First ionization energy
- lithium (Li): 520 kJ/mol
- bromine (Br): 1140 kJ/mol
- thallium (Tl): 589 kJ/mol
- promethium (Pm): 539 kJ/mol
- iridium (Ir): 865 kJ/mol
- plutonium (Pu): 581 kJ/mol
- thulium (Tm): 597 kJ/mol
- niobium (Nb): 652 kJ/mol
- magnesium (Mg): 738 kJ/mol
- zirconium (Zr): 640 kJ/mol